Reported measurements

Researchers measured SrFe2As2 (tetragonal ThCr2Si2-type (122), I4/mmm, 10 atoms per cell, powder X-ray diffraction) and found that its conventional cell volume is 191.2 Å³, or 19.12 Å³ per atom.